DFT results

r2SCAN+U gives FeAsO4 [Cmcm] a V/N of 11.7 Å^3/atom. As measured, FeAsO4 (P21/c) has a volume of 12.36 Å³/atom (diffraction). r²SCAN gives NbRu2Zn [Fm-3m] a plasma frequency of 4.94 eV, an rms band velocity at the Fermi level of 4.02 ×10⁵ m/s and an electrical resistivity times electron MFP of 8.83 ×10⁻¹⁶ Ω m². r²SCAN gives CuNiTi [Pnma] an absorption cross section per unit volume of a small sphere in water from 400 to 700 nm of 8.3 μm²/μm³ and an absorption cross section per unit volume of a small sphere in water from 700 to 1350 nm of 4.0 μm²/μm³. r2SCAN+SOC predicts that SrCaP2 [P-62m] (remark: The undoped crystal's own electrons and holes change the coefficient by 10 μV/K or more up to 10¹⁹ per cm³ at 900 K, and the second set's often at heavier doping and lower temperature too. Those values hang on the gap, and on giving electrons and holes the same relaxation time. r2SCAN usually makes a gap too narrow. HSE06 gives these bands a gap of 1.11 eV) has an intrinsic electrical conductivity divided by the relaxation time at 600 K of 0.0060 ×10¹⁸ per Ω m s and an intrinsic electrical conductivity divided by the relaxation time at 900 K of 0.13 ×10¹⁸ per Ω m s.